r2SCAN + spin-orbit coupling predicts that holes in rock-salt potassium iodide has a max. power factor/τ (T = 300 K) of 8.8 ×10¹⁰ W/(m K² s), a max. power factor/τ (T = 600 K) of 22 ×10¹⁰ W/(m K² s) and a max. power factor/τ (T = 900 K) of 34 ×10¹⁰ W/(m K² s).

DFT (r2SCAN) predicts that Fe5B2 in C2/c, #15 has a net magnetic moment μ of 1.7 μB per atom.

DFT (PBEsol) gives Ni8AuInSn2 in P3m1, #156 a theoretical density of 10.63 g/cm³, a mean distance to the closest neighbouring atom of 2.517 angstrom, a lattice parameter along the a axis of 4.158 angstrom, a c of 10.63 angstrom and an average nearest-neighbor distance at the 8-coordinate In site of 2.694 angstrom.

r2SCAN+D3(BJ) predicts that a two-dimensional crystal of Hg4TeSO8 in P2, #3 (2 layers thick) has a cleaving energy of 0.8 J/m².

MACE-MPA-0 (machine-learned potential) predicts that Pd3In2 in P-3m1 has a lowest optical-branch frequency at the BZ center (negative for an imaginary mode) of 59.72 cm-1.

DFT (r2SCAN) predicts that PbLuCuSe2S in Cmcm, #63 has an energy above the hull (EAH) of 12 meV/atom, a cohesive energy of 4.37 eV/atom, a theoretical density of 7.84 g/cm³ and a formation energy E_f calculated with spin–orbit coupling (SOC) of -1.145 eV/atom.

DFT (r2SCAN) gives the 193Ir Mössbauer effect in BiCoIrO6 in P42nm, #102 an isomer shift (IS) at the Ir site relative to Ir metal of 0.02 mm/s.

DFT (r2SCAN) predicts that ScZr2Cu2 in P4/mbm, #127 has a R(450 nm) of 37 %, a R(550 nm) of 50 %, a R(633 nm) of 55 % and a R(650 nm) of 56 %.

r2SCAN+U gives Sr2CuWO6 (strontium copper tungstate) in I4/mmm, #139 an energy above the hull (EAH) of 24 meV/atom and a theoretical density of 6.88 g/cm³.

r2SCAN+rVV10 predicts that iridarsenite (iridium diarsenide) in P21/c, #14 has a theoretical density of 10.82 g/cm³ and a cohesive energy of 5.12 eV/atom. Experiment gives it a density of 10.9 g/cm³ (iridarsenite, calculated from X-ray cell).

DFT (r2SCAN) predicts that Hf5Ga2Bi in I4/mcm has a principal component of the electric field gradient at the gallium site of 4.46 ×10²¹ V/m², a gallium electric field gradient (EFG) asymmetry parameter of 0.99, a modulus of the gallium nuclear quadrupole coupling e²Qq/h of 18.5 MHz, a highest ν_NQR(Ga) of 10.6 MHz, a principal component of the electric field gradient at the bismuth site of 6.16 ×10²¹ V/m² and a bismuth electric field gradient (EFG) asymmetry parameter of 0.00.

DFT (r2SCAN) predicts that EuIr2Si2 in I4/mmm has an unscreened Drude ħω_p of 3.23 eV, a lowest principal unscreened plasma frequency of 2.73 eV, a lowest plasmon energy of 16.92 eV, a solar energy absorption of an opaque layer of 48 %, a luminous transmittance T_lum for a 10 nm thin film of 33 % and a width of the hyperbolic frequency range of 0.00 eV. Experimentally, it has a plasma energy of 3 eV (single crystal, infrared reflectivity).

DFT (r2SCAN) predicts that ZnBe2Te3 in Cc, #9 has a strongest IR peak position of 427 cm-1, an integrated IR intensity (strongest peak) of 429 km/mol, an IR intensity summed over all modes of 1856 km/mol and a highest polar LO phonon frequency of 475 cm-1.

r2SCAN+rVV10 predicts that C12H11FeNO5S in P-1, #2 has an energy above the hull (EAH) of 250 meV/atom, a cohesive energy of 5.02 eV/atom and a theoretical density of 1.79 g/cm³.

DFT (r2SCAN) predicts that CdSbS2Br in C2/m, #12 has an electron effective mass along [010] of 0.19 m_0, an electron effective mass at 5° from c* of 1.0 m_0 and an electron effective mass along a direction 5° from [100] of 4.0 m_0.

hybrid DFT (HSE06) predicts that Tl5GaF8 in F-43m, #216 has a theoretical bandgap of 4.7 eV.